Simulation summary

P_Ge substitutional impurity at the PtGe2(100)∥Ge(001) interface, 2D concentration of 1.55×10¹⁴ atoms per cm² by r2SCAN meta-GGA (remark: the contact is strongly strained; a lone dopant may differ; an idealized interface; this method failed its lab check) → energy relative to the main interface site (in place of Ge, in the interior of Ge) 1.16 eV, energy relative to the main interface site (in place of Ge, in the seventh atomic layer of Ge) 0.92 eV, energy relative to the main interface site (in place of Ge, in the third atomic layer of Ge) 0.49 eV, energy relative to the main interface site (in place of Ge, in the first atomic layer of Ge) 0.14 eV, energy relative to the main interface site (in place of Ge, in the first atomic layer of PtGe2) 0.00 eV, energy relative to the main interface site (in place of Ge, in the second atomic layer of PtGe2) 0.08 eV
O9 Te4 (R-3), interstitial H (H_i), equilibrated with the crystal's decomposition phases by r²SCAN+rVV10 with HSE06 band edges (remark: further charges may be stable) → formation energy with Fermi level in mid gap 0.37 eV
B1 Co1 (Pnma) by r2SCAN meta-GGA → spin moment of Co 0.00 μB
β-Ga2O3 (C2/m) by DFT-LDA → volume 10.2 Å³/atom [measured: volume 10.44 Å³/atom (273 K, diffraction)]
Ag1 As1 S1 (Pnma) by PET-OMAD-S (machine-learned potential) → mean lattice thermal conductivity at 300 K 0.899 W/(m K), mean lattice thermal conductivity at 300 K with a single isotope of each element 0.901 W/(m K)
Ba1 Ga1 Nd1 O4 (P212121), O vacancy (V_O), site 4a: 0.24 0.45 0.3 by r²SCAN with HSE06 band edges (remark: further charges may be stable) → zero phonon line (hole capture at charge 0) 2.90 eV, relaxation energy (hole capture at charge 0) 1.14 eV, mean phonon energy (hole capture at charge 0) 48 meV, lower bound on the Huang Rhys factor (hole capture at charge 0) 23.6, classical barrier to nonradiative capture (hole capture at charge 0) 0.68 eV, emission peak if radiative (hole capture at charge 0) 1.76 eV
Mo1 Re1 S2 Se1 Te1 (P3m1), (1+1) SL by r²SCAN+D3(BJ) → density 7.736 g/cm³, mean distance to the nearest neighbour 2.472 Å, lattice constant a 3.243 Å, lattice constant c 13.03 Å, mean distance from Mo to its 6 nearest neighbours 2.467 Å, mean distance from Re to its 6 nearest neighbours 2.565 Å
Cu1 La1 Mg1 S3 (P21/m) by r2SCAN meta-GGA → elastic constant (C46) -2.7 GPa
a-(B2O3)0.449(SiO2)0.377(ZrO2)0.174 by r²SCAN with HSE06's shift (remark: a learned potential made the glass) → calculated Tauc gap 6.050 eV, refractive index at 633 nm 1.557
Au2 Ba1 S4 Sn1 (C2221), electron self-trapping by r²SCAN+rVV10 (remark: no self-trapped carrier was found) → trapping energy 0.00 eV
F8 Na2 U1 (I4/mmm), hole carriers by HSE06+SOC (remark: The holes are so heavy that they may hop rather than move in bands, which the calculation assumes) → Seebeck coefficient at 900 K (doping 1e+18 per cm³) 848 μV/K, Seebeck coefficient at 900 K (doping 1e+19 per cm³) 650 μV/K, Seebeck coefficient at 900 K (doping 1e+20 per cm³) 452 μV/K, Seebeck coefficient at 900 K (doping 1e+21 per cm³) 257 μV/K
stannite Cu2ZnGeS4 (I-42m) by r2SCAN meta-GGA → vibrational free energy (50 K) 39 meV/atom, vibrational free energy (100 K) 36 meV/atom, vibrational free energy (200 K) 19 meV/atom, vibrational free energy (298 K) -7 meV/atom, vibrational free energy (600 K) -128 meV/atom, vibrational free energy (1000 K) -348 meV/atom
α-quartz SiO2, complex of interstitial Li and a Mg-for-Si substitution (Li_i–Mg_Si) by r2SCAN meta-GGA (remark: the host may rearrange around Mg_Si–Li_i(+2); the host may rearrange around Mg_Si(+1); a lower state of Mg_Si(+1) may be missing) → binding energy (positive if they attract) (Mg_Si(+1) + Li_i(+1) → Mg_Si–Li_i(+2)) -0.03 eV
RuRhGa2 (Fm-3m), (100) surface, ending in half a plane of Ga over RuRh by r2SCAN meta-GGA → surface energy 2.31 J/m2
hexagonal niobium nitride (10-10)/tin dioxide (110) stack by r²SCAN+rVV10 → shortest distance across 2.07 Å, interface dipole -0.98 eV
ZrSn2Se6 (R-3), on the lattice of TiSn2Se6 by rVV10 (remark: without LO-TO splitting) → highest zone-center phonon 225 cm-1
Na2CeSnCl8 (P2/m) by r²SCAN+rVV10 → states at Fermi level with spin-orbit coupling 0.16 per eV per atom
BaSnS3 (Pnma), V on Sn's site by r²SCAN+rVV10 with HSE06 band edges → emission width at 300 K (electron capture at charge +1) 0.42 eV
Ti2Co3Ge (P63/mmc) by r2SCAN meta-GGA → site moments (Ti) -0.22 μB, site moments (Co) 0.39 μB
N8 Na4 Pu3 W1 (C2/m) by r2SCAN meta-GGA → nearest neighbours (W–N) 2.08 Å, nearest neighbours (Pu–N) 2.10 Å, nearest neighbours (Na–N) 2.54 Å
F7 Y1 Zr1 (P21) by r2SCAN meta-GGA → elastic constant (C46) 3.6 GPa
RbTlZnI4 (P21/m) by r²SCAN+rVV10 → mean Bader charge (Rb) 0.83 e, mean Bader charge (Tl) 0.65 e, mean Bader charge (Zn) 0.79 e, mean Bader charge (I) -0.57 e
Ca3 Eu1 O4 (P4/mmm) by r2SCAN meta-GGA → density 4.83 g/cm³, energy above competing phases 31 meV/atom, cohesive energy 5.61 eV/atom, states at Fermi level 0.10 per eV per atom
a-Ge34Te45S21 (at.%) by r²SCAN+rVV10 (remark: a learned potential made the glass) → density 4.732 g/cm³, Young's modulus 21.253 GPa, mean coordination 2.717, mean bond length 2.534 Å, formation energy -0.036 eV/atom